[r²SCAN] Cs2O3Sn2 (space group No. 199): volume = 26 Å3/atom; vs experiment: Cs2O3Sn2 (Pnma): volume 26.63 Å³/atom (diffraction)